Simulation summary

Q: What does r2SCAN+rVV10 give for Th3Se2S4 (P3m1)?
A: The net magnetic moment is 0.00 μB/atom.

Task: estimate the DFT-r2SCAN result for anti-CdI2-type Ag2F (+2% uniaxial strain along [1-100]) (remark: without LO-TO splitting).
Answer: highest zone-center phonon frequency 259 cm-1

Task: estimate the band-to-band tunnelling in the simulated diode, from HSE06-matched PBE bands result for a 1.5 µm layer of doped (1 × 10¹⁵/cm³) GeSi (remark: an upper limit).
Answer: log10 of the tunnelling current at breakdown -20 A/cm²

Task: estimate the DFT-r2SCAN result for RbTlCr2O8 (C2/m).
Answer: electronic permittivity by r2SCAN 3.57

Q: What does PET-OMat-S (machine-learned potential) give for ScAlN2 (P3m1) (-4.5% biaxial strain in the (0001) plane)?
A: The energy relative to the unstrained cell is 41.53 meV/atom and the mean in-plane stress, positive in tension is -12.97 GPa.

Q: What does r2SCAN+rVV10 give for NaZnScSe3 (Pnma)?
A: The net magnetic moment is 0.00 μB/atom.

Task: estimate the DFT-r2SCAN result for Li3BiF6 (Cmc2_1).
Answer: density 5.47 g/cm³ and cohesive energy 4.13 eV/atom

Q: What does a learned potential, on a structure that the potential relaxed and DFT didn't give for TbAu2Bi5 (P4/nmm)?
A: The volume by a learned potential, on a structure that it relaxed and DFT didn't is 29.07 Å³ per atom, the formation energy by a learned potential, on a structure that it relaxed and DFT didn't is -0.180 eV per atom and the energy above rivals by a learned potential, on a structure that it relaxed and DFT didn't is 127 meV per atom.

Task: estimate the r2SCAN+rVV10 result for ScCo2P (Fm-3m).
Answer: density 6.68 g/cm³, cohesive energy 4.94 eV/atom and states at Fermi level 0.124 per eV per atom

Task: estimate the DFT-PBE result for CuVCl4 (I-4).
Answer: volume 29.2 Å³/atom

Q: What does DFT-PBE give for BaHfH6 (R-3m) (at 1.5 GPa)?
A: The calculated band gap is 0.00 eV.

Task: estimate the DFT-HSE06 result for CaMg(CO3)2 (R32).
Answer: formation energy -2.20 eV/atom
When CaMg(CO3)2 (dolomite, R-3) is measured, the formation enthalpy is -557.6 kcal/mol (298 K).

Task: estimate the PET-OMAD-S (machine-learned potential) result for sinoite (Si2N2O) (at 4 GPa).
Answer: bulk modulus 128 GPa

Task: estimate the DFT-PBEsol result for MgGeTeO6 (P312).
Answer: volume 10.9 Å³/atom

Q: What does DFT-r2SCAN give for NbGaGe (Cmcm)?
A: The phonon-limited resistivity at 300 K is 22.8 μΩ cm.

Task: estimate the DFT-HSE06 result for Li2Hg2AlP3 (Imm2).
Answer: calculated band gap 1.11 eV

Q: What does DFT-r2SCAN give for Ba2H2S (P-3m1)?
A: The density is 3.95 g/cm³, the energy above competing phases is 23 meV/atom and the cohesive energy is 3.67 eV/atom.

Task: estimate the r2SCAN+rVV10 result for PbBiTe2Br (Pnma).
Answer: volume 33.9 Å³/atom

Task: estimate the DFT-r2SCAN result for Tl2AlInSe4 (I-42m).
Answer: calculated band gap 1.05 eV

Q: What does DFT-r2SCAN give for Na2Ti3Cl8 (R3m)?
A: The density is 2.76 g/cm³ and the cohesive energy is 3.90 eV/atom.

Q: What does DD-r2SCANH with spin-orbit coupling give for RaZrO3 (Pm-3m)?
A: The excess of the least direct gap over the band gap by DD-r2SCANH is 0.01 eV.

Q: What does DFT-PBE give for BaRh2P2 (I4/mmm)?
A: The density is 6.72 g/cm³, the energy above competing phases is -99 meV/atom, the cohesive energy is 5.05 eV/atom and the states at Fermi level is 0.69 per eV per atom.

Task: estimate the DFT-PBEsol result for L12 AuCu3 (Pm-3m) (at 12 GPa).
Answer: Poisson's ratio (Hill average) 0.360, longitudinal speed of sound in a polycrystal 4.983 km/s, transverse speed of sound in a polycrystal 2.333 km/s and elastic Debye temperature 341.2 K
Experiment gives AuCu3 (Pm-3m) at ambient pressure a Debye temperature of 285 K (calorimetric, ordered).

Task: estimate the DFT-HSE06 result for KVO3 (Cmcm).
Answer: calculated band gap 4.64 eV
In experiments on KVO3 (Pbcm), the band gap is 3.1 eV (powder, 295 K, diffuse reflectance).

Q: What does DFT-r2SCAN give for OsS2 (Pnnm)?
A: The calculated band gap is 0.33 eV.
Experimentally, OsS2 (pyrite, Pa-3) has an optical gap of 2.0 eV (polycrystal).

Task: estimate the DFT-PBEsol result for TiNb3C4 (Pm-3m).
Answer: density 7.230 g/cm³, mean distance to the nearest neighbour 2.207 Å, lattice constant a 4.415 Å, mean distance from Ti to its 6 nearest neighbours 2.207 Å and mean distance from Nb to its 6 nearest neighbours 2.207 Å

Task: estimate the r2SCAN+rVV10 result for KAuSe (Cmcm).
Answer: density 6.11 g/cm³, energy above competing phases -28 meV/atom and cohesive energy 3.28 eV/atom

Q: What does DFT (LDA) give for B2 YZn (Pm-3m) (-3% uniaxial strain along [001])?
A: The volume is 20.7 Å³/atom.
Experimentally, unstrained YZn (Pm-3m) has a volume of 22.56 Å³/atom (diffraction).

Task: estimate the GFN1-xTB (tight binding) result for GeC7 (P-43m).
Answer: energy of mixing from Ge and C in the Fd-3m structure 960.3 meV/atom

Q: What does DFT (LDA) give for CaCN2 (R-3m)?
A: The elastic constant C33 is 229.0 GPa, the elastic constant C44 is 0.55 GPa and the Poisson's ratio (Hill average) is 0.425.

Task: estimate the DFT-HSE06 result for Nb2O3Br4 (C2).
Answer: calculated least direct gap 2.89 eV

Task: estimate the DFT-HSE06 result for PbBiO2Cl (P4/mmm).
Answer: calculated least direct gap 1.99 eV
As measured, PbBiO2Cl (alloy, I4/mmm) has a band gap of 2.55 eV (optical absorption edge).